PET-OMAD-S (machine-learned potential) run on Ta3HfCN2 [Imm2, No. 44] finished: V/N = 12.1 Å^3/atom
r²SCAN run on BiMgTi(PO4)3 [R3c] finished: V/N = 12.4 Å^3/atom
r²SCAN run on strontium zinc oxysulfide [Cmc2_1, No. 36] finished: V/N = 19.5 Å^3/atom
r²SCAN run on AlFeY2C [P4/mmm, No. 123] finished: V/N = 18.8 Å^3/atom
r²SCAN run on NiV2 [Fmmm, No. 69] finished: V/N = 12.1 Å^3/atom
r²SCAN run on Ga8Si [Imma] finished: V/N = 19.2 Å^3/atom
r²SCAN+rVV10 run on Zn2IrSb [Cmcm, No. 63] finished: V/N = 17.6 Å^3/atom
r²SCAN run on Cd2MgSrF8 [P2/m, No. 10] finished: V/N = 14.8 Å^3/atom
PET-OMAD-S (machine-learned potential) run on ordered Mg0.25Zn1.75Ge [P-43m, No. 215] finished: V/N = 17.9 Å^3/atom
r²SCAN+D4 run on Bi2Ge3Se6 [Cm] finished: V/N = 25.9 Å^3/atom
SevenNet-l3i5 (machine-learned potential) run on NiV [P2_1/m, No. 11], +0.8% strain applied along the [010] axis finished: V/N = 11.8 Å^3/atom
r²SCAN run on Hf2SiN4 [P-3m1] finished: V/N = 13.4 Å^3/atom
r²SCAN run on CrInMgS4 [Imma, No. 74] finished: V/N = 20.7 Å^3/atom
r²SCAN run on CoTi2 [I4/mmm, No. 139] finished: V/N = 14.5 Å^3/atom [lab value: CoTi2 (Fd-3m): volume 12.70 Å³/atom (diffraction)]
HSE06 run on Ag3ZnTi4Zr4 [I4mm, No. 107] finished: V/N = 19.0 Å^3/atom
r²SCAN+rVV10 run on BaGe2I6 [R-3m, No. 166] finished: V/N = 40.0 Å^3/atom